Formula; Space group; Case; experimental value; Functional; Result
GaAl2InAs2Sb2; Pm, No. 6; (010) plane strained biaxially by +0.75%; -; GGA-PBEsol; lowest optical phonon frequency at Γ (imaginary shown as negative) 39.25 cm⁻¹
Ni8RhFe3; C2/m, No. 12; -; -; MACE-MPA-0 (machine-learned potential); lowest optical phonon frequency at Γ (imaginary shown as negative) 115.4 cm⁻¹
AlInLa; P63/mmc, No. 194; -; -; PET-OMat-S (machine-learned potential); lowest optical phonon frequency at Γ (imaginary shown as negative) -47.73 cm⁻¹
PdSe2; P21/c; +2% biaxial strain in the (001) plane, other dimensions held; -; r²SCAN+rVV10; lowest optical phonon frequency at Γ (imaginary shown as negative) 78.63 cm⁻¹
AlInBeTeSe3; P1, No. 1; 3 GPa; -; GGA-PBEsol; "lowest optical phonon frequency at Γ (imaginary shown as negative) 65.08 cm⁻¹; average electronic part of the relative permittivity 8.038; directionally averaged long-wavelength refractive index 2.835"
WPt; Pmma; -; -; PET-OMAD-S (machine-learned potential); lowest optical phonon frequency at Γ (imaginary shown as negative) 79.02 cm⁻¹
ordered InP0.8Sb0.2; Imm2, No. 44; biaxially strained by -3.6% in the (100) plane, cell otherwise fixed; -; r²SCAN; lowest optical phonon frequency at Γ (imaginary shown as negative) 36.60 cm⁻¹
γ′-Co4N; -; uniaxially strained by -1% along [111]; -; PET-OMat-S (machine-learned potential); lowest optical phonon frequency at Γ (imaginary shown as negative) 103.3 cm⁻¹
Al2Ga3N4P; Cm, No. 8; (010) plane strained biaxially by +1%; -; r²SCAN; lowest optical phonon frequency at Γ (imaginary shown as negative) 113.4 cm⁻¹
AlGaIn3As5; R3m, No. 160; -; -; r²SCAN; "lowest optical phonon frequency at Γ (imaginary shown as negative) 35.33 cm⁻¹; direction-averaged lattice contribution to the thermal conductivity at 300 K 15.52 W/m·K; κ_L (⊥ c, 300 K) 17.71 W/m·K; lattice thermal conductivity (κ_xx + κ_yy + κ_zz)/3 at 300 K with one isotope per element 15.58 W/m·K"
Bi2SnO5; Cmc21; -; -; GGA-PBEsol; lowest optical phonon frequency at Γ (imaginary shown as negative) 60.59 cm⁻¹
InTiY2N; P4/mmm, No. 123; -; -; GGA-PBEsol; lowest optical phonon frequency at Γ (imaginary shown as negative) 97.54 cm⁻¹
ordered Mo0.75W0.25N; P-6m2, No. 187; uniaxially strained by +0.8% along [11-20]; -; PET-OMat-S (machine-learned potential); lowest optical phonon frequency at Γ (imaginary shown as negative) 128.9 cm⁻¹
TiMg2O4; C2/m, No. 12; at the lattice parameters of Mg2HfO4; unstrained TiMg2O4 (cubic, Fd-3m): refractive index 1.959 (at 589 nm); r²SCAN; "lowest optical phonon frequency at Γ (imaginary shown as negative) -291.2 cm⁻¹; average electronic part of the relative permittivity 3.958; directionally averaged long-wavelength refractive index 1.990"
InGa3N4; R3m; -; In0.25Ga0.75N (alloy, P63mc): thermal conductivity 2.8 W/(m K) (film, 608 nm, 295 K, time-domain thermoreflectance); GGA-PBEsol; "lowest optical phonon frequency at Γ (imaginary shown as negative) 73.90 cm⁻¹; direction-averaged lattice contribution to the thermal conductivity at 300 K 71.73 W/m·K; κ_L (⊥ c, 300 K) 86.99 W/m·K; lattice thermal conductivity (κ_xx + κ_yy + κ_zz)/3 at 300 K with one isotope per element 81.21 W/m·K"
VLiTe2; P63/mmc, No. 194; -; -; r²SCAN; lowest optical phonon frequency at Γ (imaginary shown as negative) 36.07 cm⁻¹